Reported measurements

formula & method & unit cell volume \\
\hline
ScCoP (Pnma, Z = 4, X-ray diffraction) & experiment & 165.7 Å³, or 13.81 Å³ per atom \\
CeO2 (fluorite, Fm-3m, 12 atoms per cell, powder, after six TPR/OSC redox cycles, XRD) & experiment & 158.4 Å³, or 13.20 Å³ per atom \\
Pb8Y6F32O (R-3, hexagonal axes, 141 atoms per cell) & experiment & 2021 Å³, or 14.33 Å³ per atom \\
Hg (R-3m, hexagonal axes, 3 atoms per cell, solid, below -39 C) & experiment & 69.39 Å³, or 23.13 Å³ per atom \\
NaC6O6N2H5 (C2, Z = 4, 203 K, diffraction) & experiment & 804.2 Å³, or 10.05 Å³ per atom \\
SrHfO3 (E2_1 (perovskite type), Pm-3m, Z = 1) & experiment & 67.92 Å³, or 13.58 Å³ per atom \\
ZrRe2 (C14, P63/mmc, Z = 4) & experiment & 206.1 Å³, or 17.17 Å³ per atom \\
TmSF (P63/mmc, 12 atoms per cell, powder X-ray diffraction) & experiment & 229.6 Å³, or 19.13 Å³ per atom \\
YbI2 (CdI2 type (C6), P-3m1, 3 atoms per cell) & experiment & 121.7 Å³, or 40.56 Å³ per atom \\
U2N3 (Mn2O3 type, Ia-3, Z = 16) & experiment & 1225 Å³, or 15.31 Å³ per atom \\
Ca2Pb3(AsO4)3Cl (hedyphane, P63/m, Z = 2) & experiment & 639.8 Å³, or 15.23 Å³ per atom \\
C7H5N2O (P-1, 30 atoms per cell, 294 K, diffraction) & experiment & 303.2 Å³, or 10.11 Å³ per atom \\
Zn3H10C2S4N2O12 (C2/c, 132 atoms per cell, 296 K, diffraction) & experiment & 1435 Å³, or 10.87 Å³ per atom \\
W (β (A15, Cr3Si type), Pm-3n, 8 atoms per cell, 298 K, varies with preparation method) & experiment & 128.8 Å³, or 16.10 Å³ per atom \\
Nb5Cu4Si4 (tetragonal, I4/m, 26 atoms per cell, X-ray diffraction) & experiment & 373.9 Å³, or 14.38 Å³ per atom \\
PtBi2 (pyrite-type cubic (beta), Pa-3, Z = 4, diffraction) & experiment & 301 Å³, or 25.09 Å³ per atom \\
NaNb3O8 (Ibam, 48 atoms per cell, diffraction) & experiment & 531.8 Å³, or 11.08 Å³ per atom \\
VIr (tetragonally distorted CsCl type, P4/mmm, Z = 1) & experiment & 27.63 Å³, or 13.81 Å³ per atom \\
V2O3 (Ia-3, 80 atoms per cell, 298 K, powder X-ray diffraction) & experiment & 829.6 Å³, or 10.37 Å³ per atom \\
La2(Zn2Ge)3 (P-62m, Z = 1, X-ray powder diffraction) & experiment & 213.6 Å³, or 19.41 Å³ per atom \\
Tl4Mo5O17 (P-1, 52 atoms per cell, diffraction) & experiment & 842.5 Å³, or 16.20 Å³ per atom \\
Nd2TeO2 (I4/mmm, Z = 2, diffraction) & experiment & 207.5 Å³, or 20.75 Å³ per atom \\
H6C3N2O (I41/a, 96 atoms per cell, 100 K, diffraction) & experiment & 764.7 Å³, or 7.97 Å³ per atom \\
RbDy2Cl7 (Pnma, Z = 4, diffraction) & experiment & 1132 Å³, or 28.30 Å³ per atom \\